1. wurtzite magnesium telluride, pH: 7: a Pourbaix diagram (r2SCAN, with tabulated energies of ions and oxides) ΔG_pbx (pH 7, 1.23 V) 4.05 eV atom⁻¹, fraction of non-O, non-H atoms dissolved or released as gas at pH 7 and 1.23 V 100 %, volume of O-bearing solid corrosion products normalized to the volume of material consumed (pH 7, 1.23 V) 0.0
2. RuCoAs₆ (C2/m): DFT (r2SCAN) ω_p 1.75 eV, square root of the mean-square Fermi velocity 2.20 ×10⁵ m/s, ρλ 41.2 ×10⁻¹⁶ Ω m², minimum plasma frequency 1.46 eV, ħω_p (max) 1.96 eV, ρλ along the most favorable axis 35.7 ×10⁻¹⁶ Ω m²
3. Zn₄Ir₂La (P4₂/mnm): DFT (r2SCAN) DOS at E_F 0.34 per eV per atom
4. Zn₂BO₄H (P2₁): DFT (r2SCAN) closest H–O contact distance 0.98 angstrom, closest B–O contact distance 1.37 angstrom, closest Zn–O contact distance 1.93 angstrom
5. tungsten carbide (101̄0) (P6̄m2)/strontium titanate (110) (Pm3̄m) stack: r2SCAN+rVV10 (remark: this method failed a lab check: work of separation) work of separation per unit area 1.20 J/m²
6. GaInNAs (Pm): SCAN (remark: doubtful: it includes the strain energy of another functional's geometry) formation energy -0.06 eV atom⁻¹
7. Al2MoO6 (P42/mnm): DFT (r2SCAN) formation energy relative to the convex hull 60 meV per atom, cohesive energy of the solid 6.03 eV atom⁻¹, crystal density 4.73 g/cm3
8. CrGe₂ (I4/mmm): DFT (r2SCAN) mean density of states in a window of roughly ±0.2 eV centred on E_F 0.138 states/eV per atom
9. YGe₂ (Cmmm), (010) face, Ge-terminated, with Y, Ge and Ge beneath: DFT (r2SCAN) scalar surface stress ½ Tr f (positive if tensile) 2.0 N/m
10. KTaO3/Ba0.5Sr0.5Zr0.5Sn0.5O3 on PrScO3(001): a dielectric-dependent hybrid + SOC band offset VBM(KTaO₃) − VBM(Ba₀.₅Sr₀.₅Zr₀.₅Sn₀.₅O₃) 0.459 eV, calculated energy gap of KTaO₃ 3.677 eV, calculated energy gap of Ba₀.₅Sr₀.₅Zr₀.₅Sn₀.₅O₃ 6.722 eV
11. cadmium telluride, defect pair of P on the Te site and the Cd vacancy: DFT (r2SCAN) (remark: P_Te–v_Cd can rearrange into a lower defect) binding energy E_b (energy released on pairing) for (P_Te-V_Cd)⁻² from P_Te⁻¹ + V_Cd⁻¹ -0.16 eV
12. barium orthotellurate (R3̄): hybrid DFT (HSE06) calculated E_g 5.20 eV
13. h-BN (P63/mmc), interstitial P: hybrid DFT (HSE06) ZPL (h⁺ capture at q = -1) 2.79 eV, E_rel (h⁺ capture at q = -1) 0.70 eV, average phonon energy ⟨ħω⟩ for hole trapping at a defect of charge -1 100 meV, Huang–Rhys factor S (lower bound, hole capture, q = -1) 6.9, classical barrier height E_b for nonradiative h⁺ capture at q = -1 1.58 eV, photoluminescence peak energy for radiative recombination of a valence-band hole with the defect in charge state -1 2.10 eV
14. AgI₂O₆ (P2₁): DFT (r2SCAN) formation energy -0.24 eV atom⁻¹
15. NbIrCoCu (F-43m): vdW-DF-cx mean density of states in a window of roughly ±0.2 eV centred on E_F 0.371 states/eV per atom, mean carrier speed at the Fermi energy 3.154 10⁵ m/s
16. F-43m BP(100) on Ia-3 Lu2O3(100): r2SCAN+rVV10 shortest nearest-neighbour distance across the interface 1.37 angstrom, interfacial dipole energy 3.10 eV
17. Ir₆TaHf (P4/mmm): DFT (r2SCAN) ε_2 at 0.5 eV excluding the intraband (Drude) term 29, ε_2 at 0.75 eV excluding the intraband (Drude) term 25, ε_2 at 1 eV excluding the intraband (Drude) term 25, ε_2 at 1.25 eV excluding the intraband (Drude) term 36, ε_2 at 1.5 eV excluding the intraband (Drude) term 23, ε_2 at 2 eV excluding the intraband (Drude) term 19
18. C₄H₅BrN₂O (P1̄), at p = 1 GPa: PET-OMat-S+D3(BJ) (machine-learned potential) (remark: without LO-TO splitting) highest optical phonon frequency at Γ 3537 cm⁻¹
19. Mn₅CaBr₁₂ (C2/m): hybrid DFT (HSE06) calculated E_g 4.24 eV
20. a-Zr₁₉.₉Nb₇.₇Hf₄.₅O₆₇.₉: r2SCAN+rVV10 (remark: a learned potential made the glass; this method failed its lab check; its conductivities tend to be low) thermal conductivity at 300 K from Allen-Feldman theory 0.953 W/m·K, thermal diffusivity α at 300 K 0.383 mm²/s
21. Ti₃Ge (I4/mmm): DFT (r2SCAN) bulk elastic modulus 120 GPa
22. In₃CuAs₂Se₂ (P4̄m2): r2SCAN+rVV10 magnitude of C_Q(As) 10.9 MHz, max. NQR freq. (As) 5.47 MHz, V_zz at the Se nucleus -14.2 ×10²¹ V/m², selenium electric field gradient (EFG) asymmetry parameter 0.84
23. Li2CuNpSe4 (P2/m): hybrid DFT (HSE06) calculated single-spin-channel band gap 2.54 eV
24. Sn₂ZrCaO₇ (C2): DFT (r2SCAN) average nearest-neighbor distance at the 4-coordinate Sn site 1.966 angstrom